Simulation summary

With r2SCAN+U shifted to the HSE06 gap, we obtain for triclinic Mn2SnV3P6O24 (#1) a refractive index at 589 nm at 46° to the c axis of 1.49, a refractive index at 589 nm at 44° to the c axis of 1.64 and a n(589 nm) at 33° from the b axis of 1.82. Calculations on monoclinic TiY2K3S6 (#12) with r2SCAN shifted to the HSE06 gap yield a calculated optical absorption onset relative to Eg of 0.16 eV, a threshold energy for direct absorption of 10 per micrometer of 4.14 eV, an absorption coefficient at 589 nm from direct transitions of 0.00 per μm and an ideal solar conversion efficiency of a 0.5 micron thick PV cell without phonon-assisted absorption of 7.3 %. Calculations on tetragonal Al2ZnMg2 (#127) with DFT (r2SCAN) yield an enthalpy of formation of 0.04 eV per atom. Calculations on a sheet of Sb2Te5 (C2/m) (2 layers) with rVV10 yield an energy of cleavage of 0.42 J/m². Calculations on rhombohedral RhZnSr2O6 (#148) with DFT (r2SCAN) yield a maximum spin moment within an atomic sphere of 1.24 μ_B. Calculations on trigonal AlIn5N3As3 (#156) (shear strain of +4.5% between the [0001] and [11-20] directions) with DFT (r2SCAN) yield an avg. NN distance rNN of 2.247 Å, a min. N–1NN distance of 1.881 Å and a first-shell N bond distance (max.) of 2.307 Å. Calculations on tetragonal BeHg4Se5 (#82) with r2SCAN+rVV10 yield a minimum beryllium–selenium bond distance d_min of 2.24 Å and a minimum mercury–selenium bond distance d_min of 2.65 Å. Calculations on cubic GaCo4Y (#216) with LDA (VWN) yield a net magnetic moment μ of 0.69 μB per atom. In experiments on GaCo4Y (alloy, P6/mmm), the saturation moment per atom is 0.7167 μB (4 K, magnetisation to 9 T). With DFT (r2SCAN), we obtain for tetragonal ZnAg2Mg3 (#123) an unscreened plasma frequency of 7.69 eV, an rms band velocity at the Fermi level of 12.2 ×10⁵ m/s, a product of electrical resistivity ρ and carrier mean free path λ of 10.6 ×10⁻¹⁶ Ω m², a minimum plasma frequency of 7.30 eV, an ωp,max of 7.87 eV and a resistivity × MFP along the best axis of 10.1 ×10⁻¹⁶ Ω m². Calculations on cubic GaRhNiFe (#216) with DFT (r2SCAN) yield a mean Bader charge on iron atoms of 0.61 e, a mean Bader charge on nickel atoms of -0.20 e, a mean Bader charge on rhodium atoms of -0.83 e and a mean Bader charge on gallium atoms of 0.42 e. With DFT (r2SCAN), we obtain for tetragonal SnAu2Mg3 (#123) (remark: metallic, and in good metals electrons carry most of the heat) a B/G ratio of 4.01, a longitudinal elastic wave velocity (vl) of 3.34 km s⁻¹, a transverse sound velocity of 1.45 km s⁻¹, a Debye-averaged speed of sound of 1.63 km s⁻¹, a T_Debye of 181 K and an amorphous limit of the lattice thermal conductivity of 0.48 W/(m K). Calculations on triclinic C8H24AlGe2P (#2) with r2SCAN+rVV10 yield an energy above the ground-state hull of 81 meV per atom, an E_coh of 3.87 eV per atom and a ρ_calc of 1.50 g cm⁻³. With DFT (r2SCAN), we obtain for Y2RhIrZn (Imm2) an Y 4d partial density of states at the Fermi level per eV per Y atom of 0.51, a Rh 4d partial density of states at the Fermi level per eV per Rh atom of 0.32, an Ir 5d partial density of states at the Fermi level per eV per Ir atom of 0.31 and a Zn 3d partial density of states at the Fermi level per eV per Zn atom of 0.013. With r2SCAN+rVV10, we obtain for P6/mmm TaB2(10-11) on P21/m TiS3(001) a smallest cross-interface atomic separation of 1.84 Å and an interfacial dipole shift of -0.34 eV. With r2SCAN+rVV10, we obtain for rhombohedral NpBi3K3S8 (#166) a main component Vzz of the EFG tensor at K of -1.51 ×10²¹ V/m², an EFG asymmetry parameter η at the K site of 0.23, an abs(CQ) for K of 2.19 MHz, a maximum potassium nuclear quadrupole resonance (NQR) frequency of 1.11 MHz, a main component Vzz of the EFG tensor at Bi of -5.70 ×10²¹ V/m² and an EFG asymmetry parameter η at the Bi site of 0.98. Calculations on 63Ta2O5–37La2O3 glass (mol%) with r2SCAN+rVV10 (remark: a learned potential made the glass) yield an isochoric specific heat capacity from harmonic phonons at 100 K of 0.139 J/g·K, an isochoric specific heat capacity from harmonic phonons at 150 K of 0.198 J/g·K, an isochoric specific heat capacity from harmonic phonons at 200 K of 0.242 J/g·K, an isochoric specific heat capacity from harmonic phonons at 250 K of 0.275 J/g·K, an isochoric specific heat capacity from harmonic phonons at 300 K of 0.300 J/g·K and an isochoric specific heat capacity from harmonic phonons at 400 K of 0.332 J/g·K.